- AuTl2As (gold thallium arsenide) (Cmcm, No. 63): r2SCAN+rVV10 atomic volume 25.8 Å^3/atom
- K2Pb2Se3 (potassium lead selenide) (C2/c, No. 15): r2SCAN+rVV10 atomic volume 34.5 Å^3/atom
- MgV3O6 (magnesium vanadium oxide) (R3, No. 146): r2SCAN+rVV10 atomic volume 9.8 Å^3/atom
- orthorhombic calcium zirconium oxide (Pnma, No. 62): PBE atomic volume 13.1 Å^3/atom [observed: volume 12.87 Å³/atom (diffraction)]
- titanium oxysulfate (P21/c, No. 14): r2SCAN+rVV10 atomic volume 11.7 Å^3/atom [observed: TiO(SO4) (Pnma): volume 12.95 Å³/atom (298 K, diffraction)]
- NaCl-type lutetium monosulfide: r2SCAN atomic volume 19.3 Å^3/atom [observed: volume 19.21 Å³/atom (diffraction)]
- BiW3O9 (bismuth tungsten oxide) (Cmcm, No. 63): r2SCAN atomic volume 14.0 Å^3/atom
- intermetallic NbMo (P4/mmm, No. 123), 3/3 superlattice: PBEsol atomic volume 16.3 Å^3/atom
- intermetallic AuGa2 (Fm-3m, No. 225): LDA atomic volume 18.5 Å^3/atom [observed: volume 18.57 Å³/atom (diffraction)]
- NbZrCN (P3m1, No. 156): PBE atomic volume 11.7 Å^3/atom
- Na2Si2O5 (Ccc2): r2SCAN+rVV10 atomic volume 13.5 Å^3/atom [observed: Na2Si2O5 (P21/c): volume 13.09 Å³/atom (diffraction)]
- lithium barium fluoride (Pm-3m, No. 221), uniaxially strained by +2% along [001]: LDA atomic volume 12.0 Å^3/atom
- CsCl-type AgSc: PBEsol atomic volume 19.3 Å^3/atom [observed: volume 19.86 Å³/atom (diffraction)]
- tetragonal PTO (P4mm, No. 99), at 20 GPa: LDA atomic volume 10.9 Å^3/atom [observed: PbTiO3 (P4mm) at ambient pressure: volume 12.68 Å³/atom (298 K, diffraction)]
- Ba5Nd6O23B6 (R3m, No. 160): r2SCAN atomic volume 14.7 Å^3/atom
- Al3VO6 (R32): r2SCAN+U atomic volume 8.9 Å^3/atom
- TiWMoNi (F-43m): EAM (force field) atomic volume 15.3 Å^3/atom
- Li2SrCu2As2 (lithium strontium copper arsenide) (R-3m, No. 166): PBEsol atomic volume 17.2 Å^3/atom
- Li2Ag3Ni2F10 (lithium silver nickel fluoride) (I4/mmm, No. 139): r2SCAN+U atomic volume 12.4 Å^3/atom
- BaCdCO3F2 (P63/m, No. 176): r2SCAN atomic volume 13.4 Å^3/atom
- copper, (001) in-plane biaxial strain of -1.6%: MACE-MPA-0 (machine-learned potential) atomic volume 11.9 Å^3/atom [observed: unstrained Cu (Fm-3m): volume 11.83 Å³/atom (diffraction)]
- InGe2SbTe5 (P3m1, No. 156): r2SCAN+rVV10 atomic volume 29.7 Å^3/atom
- intermetallic ZrAgSn (P63mc, No. 186): r2SCAN atomic volume 20.7 Å^3/atom
- Sm2RhIn (Fm-3m): PBE atomic volume 24.9 Å^3/atom